Calculated properties

1. LaYZn₂Ga₂ [P3̄m1, no. 164]: DFT-PBEsol heat of formation -0.59 eV atom⁻¹
2. AgZnF6 [P-31c]: DFT-r2SCAN E above hull 7 meV/atom, cohesive energy E$_{c}$ 2.76 eV atom⁻¹, density 4.79 g/cm3
3. monoclinic FeNi$_{2}$Te$_{4}$ [C2/m]: PET-OMat-S (machine-learned potential) lowest q = 0 optical phonon frequency ν$_{opt}$ (minus sign if imaginary) 55.86 cm^-1
4. HfBi2 [I4/mcm]: r2SCAN+rVV10 plasma frequency ω$_{p}$ 2.52 eV, r.m.s. Fermi speed 5.04 ×10⁵ m/s, product of resistivity and mean free path 42.5 ×10⁻¹⁶ Ω m², lowest Drude plasma frequency 2.26 eV, max. plasma freq. 2.98 eV, ρ$_{0λ}$ along the best axis 32.5 ×10⁻¹⁶ Ω m²
5. monoclinic Cu$_{3}$Mn$_{3}$Te$_{2}$O$_{16}$ [Cm]: r2SCAN+U density of states at the Fermi level with spin-orbit coupling 0.18 per eV per atom
6. beta-nickel monoaluminide: DFT-r2SCAN elastic stiffness constant C$_{11}$ 234 GPa, elastic stiffness constant C$_{12}$ 149 GPa, elastic stiffness constant C$_{44}$ 135 GPa; vs lab value: C11 204.6 GPa (single crystal), C12 137 GPa, C44 112 GPa (B2, single crystal, 298 K)
7. orthorhombic LaReSi$_{2}$ [Cmcm]: DFT-HSE06 computed E$_{g}$ 0.00 eV
8. monoclinic Y$_{6}$RhSe$_{5}$ [C2/m]: DFT-r2SCAN heat of formation -1.85 eV atom⁻¹
9. Sr3ScAl2O8 [C2/c]: DFT-r2SCAN hole effective mass along the c axis 1.5 mₑ, effective hole mass parallel to b 1.6 mₑ, m$_{h}$* normal to the bc plane 15 mₑ
10. cubic Gd$_{4}$PdGa$_{12}$ [Im$\bar{3}$m]: DFT-r2SCAN minimum palladium–gallium bond distance d$_{min}$ 2.57 Å, distance between nearest gallium atoms 2.77 Å, minimum gadolinium–gallium bond distance d$_{min}$ 3.05 Å
11. tetragonal ordered LaSe$_{0.5}$S$_{0.5}$ [P4/mmm]: r2SCAN+rVV10 zz component of the Se electric-field-gradient tensor in its principal axis system 0.06 ×10²¹ V/m², asymmetry parameter η of the Se EFG tensor 0.00, zz component of the S electric-field-gradient tensor in its principal axis system -0.06 ×10²¹ V/m², asymmetry parameter η of the S EFG tensor 0.00, unsigned quadrupole coupling constant (QCC) of S 0.098 MHz, position of the highest-frequency peak in the sulfur NQR spectrum 0.049 MHz
12. (001) orthorhombic calcium oxalate surface [Pmna], CaO-terminated, with 2 O beneath, from the bulk band edges: DFT-HSE06 E$_{vac}$ − E$_{VBM}$ 6.51 eV